| compound | symmetry | system | experimental value | functional | remark | result |
|---|---|---|---|---|---|---|
| half-Heusler TiPtGe | No. 216 | temperature: 300 | - | Boltzmann equation in r²SCAN | - | average lattice thermal conductivity at 300 K (r2SCAN) 27.2 W m⁻¹ K⁻¹; lattice contribution to the thermal conductivity along the least conducting axis at 300 K, calculated by solving the BTE with the r²SCAN functional 27.16 W m⁻¹ K⁻¹; r2SCAN Boltzmann-transport lattice thermal conductivity anisotropy (highest/lowest direction) at 300 K 1.00; average relative linewidth ⟨Γ/ω⟩ at 300 K from the r2SCAN phonon Boltzmann equation 0.39 %; fractional contribution of intermode tunnelling to κ$_{ph}$ at T = 300 K from the phonon Boltzmann equation in r2SCAN 0.77 % |
| gallium monoxide | No. 92 | hole-type charge carriers | - | HSE06 with spin–orbit coupling | The holes are so heavy that they may hop rather than move in bands, which the calculation assumes | S at carrier concentration 1e+18 cm⁻³ and T = 600 K 858 μV K⁻¹; S at carrier concentration 1e+19 cm⁻³ and T = 600 K 660 μV K⁻¹; S at carrier concentration 1e+20 cm⁻³ and T = 600 K 461 μV K⁻¹; S at carrier concentration 1e+21 cm⁻³ and T = 600 K 259 μV K⁻¹ |
| CdZn2SeTeS | Cm | - | - | PET-OMat-S (machine-learned potential) | without LO-TO splitting | highest optical phonon frequency at Γ 280 cm⁻¹ |
| BaHfBr6 | C2/m | - | - | hybrid DFT (HSE06) | - | calculated direct gap E$_{g}$^dir 4.19 eV; calculated band gap in the presence of spin-orbit coupling 3.87 eV; calculated direct band gap with SOC 4.13 eV |
| Sc$_{2}$FeZn$_{3}$ | No. 166 | - | - | DFT (r2SCAN) | - | bulk modulus B 94 GPa |
| V$_{4}$WRu | No. 65 | - | - | DFT (r2SCAN) | - | NN V–V separation 2.59 angstrom; V–Ru nearest-neighbor distance 2.60 angstrom; V–W nearest-neighbor distance 2.60 angstrom |
| tetragonal GeO$_{2}$ (101)/AlGaN$_{2}$ (010) [wurtzite (10-10)] junction | - | - | - | r²SCAN+rVV10 with HSE06 band edges | - | valence band step from AlGaN$_{2}$ to GeO$_{2}$ -1.37 eV; conduction band step from AlGaN$_{2}$ to GeO$_{2}$ -2.00 eV |
| Rh$_{4}$InGa$_{3}$ | No. 139 | - | - | DFT (r2SCAN) | - | bare intraband plasma frequency ħω_p 5.22 eV; lowest of the three principal unscreened plasma energies 4.82 eV; energy of the lowest plasmon mode 18.07 eV; solar absorptivity of the opaque material 46 %; fraction of daylight transmitted by a 10-nm-thick film 29 %; bandwidth of hyperbolic dispersion 0.00 eV |
| BaAu$_{8}$Zn$_{4}$ | No. 139 | - | - | DFT (r2SCAN) | - | reflectivity for light of wavelength 450 nm 69 %; reflectivity for light of wavelength 550 nm 77 %; reflectivity for light of wavelength 633 nm 77 %; reflectivity for light of wavelength 650 nm 77 % |
| epsilon-tantalum nitride | No. 189 | - | resistivity = 128 μΩ cm (ε) | DFT (r2SCAN) | - | a-axis resistivity at 300 K 11 μΩ cm; c-axis resistivity at 300 K 12 μΩ cm |
| 2H-TaSe2 | P63/mmc | - | band gap = 0 eV (a metal, no gap) | r²SCAN+rVV10 | - | calculated E$_{gap}$ 0.2 eV |
| Ba$_{3}$Pt$_{2}$Zn$_{4}$ | No. 12 | - | - | DFT (r2SCAN) | - | calculated band gap in the presence of spin-orbit coupling 0.00 eV |
| germanium monosulfide | No. 11 | point defect F$_\text{S}$ | - | r²SCAN+rVV10 with HSE06 band edges | The perfect crystal gains by a distortion that a defect or a carrier set off in another calculation, so it is probably unstable at 0 K, and these numbers are for the undistorted form | charge-state transition level (−/+) referenced to the VBM 0.32 eV; charge-state transition level (−/+) under the CBM 0.14 eV |
| La$_{2}$AuP$_{2}$O | No. 12 | - | - | HSE06 with spin–orbit coupling | - | intrinsic S at T = 300 K along the principal axis with the smallest σ -224 μV K⁻¹; intrinsic S at T = 600 K along the principal axis with the smallest σ -234 μV K⁻¹; intrinsic S at T = 900 K along the principal axis with the smallest σ -242 μV K⁻¹ |
| Mg$_{4}$IrPt$_{3}$ | No. 123 | - | - | DFT (r2SCAN) | - | EFG tensor eigenvalue V$_{zz}$ for Mg -0.33 ×10²¹ V/m²; electric field gradient asymmetry η at the magnesium nucleus 0.78; magnitude of C$_{Q}$(Mg) 1.58 MHz; highest Mg NQR frequency 0.434 MHz |
| NdZn$_{3}$Pb | No. 107 | - | - | DFT (r2SCAN) | - | formation energy per atom -0.4 eV/atom |